Within r2SCAN, Cr5Ge3 (space group I4/mcm) is found to have an equilibrium volume at 300 K of 14.98 Å3/atom, a density at 300 K of 6.62 g cm⁻³, a bulk modulus without zero-point or thermal effects of 81 GPa, a modulus of hydrostatic compression at a temperature of 0 K of 80 GPa, a modulus of hydrostatic compression at a temperature of 300 K of 77 GPa and a constant-pressure heat capacity at 300 K of 196.8 J/(mol K).

Within PBEsol+DMFT, intermetallic Y2RhAgAl4 (space group Amm2) is found to have a Sommerfeld parameter γ of 8.736 mJ/(mol K²).

Within r2SCAN, Y2HfZrAs4 (yttrium hafnium zirconium arsenide) (space group P2/m) is found to have a distance to the convex hull of 22 meV/atom, a cohesive energy (E_coh) of 5.48 eV atom⁻¹, a DOS at E_F of 0.41 per eV per atom, a Sommerfeld parameter γ from the bare DOS at E_F of 7.76 mJ/(mol K²), a theoretical density of 7.04 g cm⁻³ and a formation enthalpy with spin-orbit coupling of -1.506 eV atom⁻¹.

Within r2SCAN, intermetallic Mn2NbGa (space group P4/mmm) is found to have a distance to the convex hull of 84 meV/atom, a cohesive energy (E_coh) of 4.09 eV atom⁻¹, a DOS at E_F of 0.58 per eV per atom, a Sommerfeld parameter γ from the bare DOS at E_F of 5.48 mJ/(mol K²) and a theoretical density of 7.45 g cm⁻³.

TiGaSi (titanium gallium silicide) (space group Cmcm) was studied in r2SCAN, where its distance to the convex hull equals 26 meV/atom, its cohesive energy (E_coh) equals 4.57 eV atom⁻¹, its DOS at E_F equals 0.50 per eV per atom, its Sommerfeld parameter γ from the bare DOS at E_F equals 3.54 mJ/(mol K²) and its theoretical density equals 5.40 g cm⁻³.

Within PBEsol, Nb2TiMo (space group F-43m) is found to have a mean linear expansion coefficient α at 300 K of 7.676 ppm/°C, a Grüneisen parameter at 300 K of 1.718, a Cp (300 K) of 99.56 J/(mol K) and an entropy at 298.15 K of 136.28 J/(mol K).

Within r2SCAN+rVV10, harmonic, Y3GeN2 (space group P6_3/mmc) is found to have a band-edge frequency ratio f_upper/f_lower of the first phononic bandgap calculated with r2SCAN (1 if no gap exists) of 1.25, a zero-point energy (r2SCAN) of 45.9 meV/atom and a vibrational contribution to the entropy at 298 K using the r²SCAN functional of 160.2 J/(mol K).

Within r2SCAN, Mg4Sb2O9 (space group P-3c1) is found to have an entropy of lattice vibrations at 50 K of 6 J/(mol K), an entropy of lattice vibrations at 100 K of 36 J/(mol K), an entropy of lattice vibrations at 200 K of 130 J/(mol K), an entropy of lattice vibrations at 298 K of 226 J/(mol K), an entropy of lattice vibrations at 600 K of 444 J/(mol K) and an entropy of lattice vibrations at 1000 K of 626 J/(mol K).

TaRuGe (tantalum ruthenium germanide) (space group P-6m2) was studied in PBEsol+DMFT, where its Sommerfeld parameter γ equals 3.372 mJ/(mol K²).

Within r2SCAN, yttrium aluminum garnet (Al5Y3O12) is found to have a heat capacity C_v at 50 K of 24 J/(mol K), a heat capacity C_v at 100 K of 100 J/(mol K), a heat capacity C_v at 200 K of 254 J/(mol K), a heat capacity C_v at 298 K of 346 J/(mol K), a heat capacity C_v at 600 K of 450 J/(mol K) and a heat capacity C_v at 1000 K of 480 J/(mol K). Experiment gives it a heat capacity of 360 J/(mol K) (garnet, single crystal, 300 K).

Within PBEsol+DMFT, the intermetallic Zr2TiGa2(100) surface (space group P4/mbm) (3.5 Å film) is found to have a Sommerfeld parameter γ of 51.05 mJ/(mol K²).

intermetallic NiPt (space group Cmcm) was studied in r2SCAN, where its distance to the convex hull equals 93 meV/atom, its cohesive energy (E_coh) equals 5.21 eV atom⁻¹, its DOS at E_F equals 0.99 per eV per atom, its Sommerfeld parameter γ from the bare DOS at E_F equals 4.66 mJ/(mol K²), its theoretical density equals 15.84 g cm⁻³ and its formation enthalpy with spin-orbit coupling equals -0.028 eV atom⁻¹. Experimentally, NiPt (P4/mmm) has a formation enthalpy of -19 kJ/mol, or -0.096 eV/atom (298 K, calorimetry). Experimentally, Pt0.5Ni0.5 (alloy, disordered fcc, Fm-3m) has a Sommerfeld coefficient of 12.81 mJ/(mol K²) (polycrystal, disordered, low-temperature specific heat).